Calculated properties

Experimentally, PtAl2 (Fm-3m) has a band gap of 0 eV (a metal, no gap). fluorite-type platinum dialuminide was studied in HSEsol, where its computed energy band gap equals 0.00 eV.

NaGaPH [P3m1, trigonal] was studied in GGA-PBEsol, where its lowest Γ-point phonon frequency excluding acoustic modes (imaginary reported as negative) equals 115.8 cm-1, its average high-frequency dielectric constant equals 7.112, its mean long-wavelength refractive index equals 2.667 and its extraordinary minus ordinary refractive index equals -0.535.

TiAl(101) on Ta-ended Ta2AlC(0001) (211 MAX structure) was studied in r2SCAN+rVV10, where its metal–substrate distance equals 2.38 Å.

In the lab, ErCuSi (P63/mmc) shows a volume of 17.96 Å³/atom (diffraction). Within r²SCAN, ErCuSi [P63/mmc] is found to have an average volume per atom of 17.9 Å^3/atom.

Within r²SCAN, amorphous W55Mo45 (remark: a learned potential made the glass; some cells are partly ordered) is found to have a Kubo-Greenwood resistivity at 300 K of 111 μΩ-cm.

Ni on In's site in zinc-blende InP [F-43m] was studied in r2SCAN+rVV10 with HSE06 band edges, where its unpaired electron number in the q = 0 state equals 3 and its unpaired electron number in the q = -1 state equals 2.

La3CoTe [P63/m, hexagonal] was studied in r2SCAN+rVV10, where its La 5d orbital occupancy per atom equals 2.4, its centre of gravity of the occupied La 5d states with respect to the Fermi energy equals -1.88 eV, its La 4f orbital occupancy per atom equals 0.2, its centre of gravity of the occupied La 4f states with respect to the Fermi energy equals -1.48 eV, its Co 3d orbital occupancy per atom equals 7.8 and its centre of gravity of the occupied Co 3d states with respect to the Fermi energy equals -2.14 eV.

D019 Ti3Al(0001) on top of monoclinic Pt3Si(11-1) was studied in r2SCAN+rVV10, where its separation work equals 5.00 J/m2, its d_min (film–substrate) equals 2.52 Å and its Φ(film) − Φ(substrate) equals -0.939 eV.

Within r²SCAN, NiRuP4 [P2/m] is found to have an E_form of -0.50 eV per atom.

Within r2SCAN+U, MgNiGe2O6 [C2/c, monoclinic] is found to have a ΔE to next VB (same spin) of 0.06 eV.

Ca2GaSnN3 [P21/m, monoclinic] was studied in r²SCAN, where its D_calc equals 4.72 g/cm³, its energy relative to competing phases equals 69 meV/atom and its cohesive energy per atom equals 4.23 eV per atom.

Ba2PdGa2 [C2/m] was studied in r²SCAN, where its hyperbolic bandwidth equals 0.00 eV and its average interband contribution to Im(ε) in the 800–2500 nm range equals 32.

Within r2SCAN+U, the random-alloy phase of CaFe0.25V0.75O3 [Pnma, orthorhombic] is found to have an average first-neighbour V–O interatomic distance of 1.92 Å and an average first-neighbour Fe–O interatomic distance of 2.00 Å.

Ba2Ti11O24 [P1, triclinic] was studied in the study of doping limits (r2SCAN, against HSE06's band edges), where its n-type doping limit below the conduction band minimum equals 0.17 eV and its p-type pinning energy relative to the VBM equals 2.52 eV.

The point defect Mo_As in CuAsO4 [C2/m, monoclinic] was studied in HSE (remark: further charges may be stable), where its donor ionization energy (+/0) equals 0.96 eV.

calcite-type aluminum orthoborate was studied in r²SCAN (remark: without LO-TO splitting), where its highest Γ-point phonon frequency equals 1266 cm-1.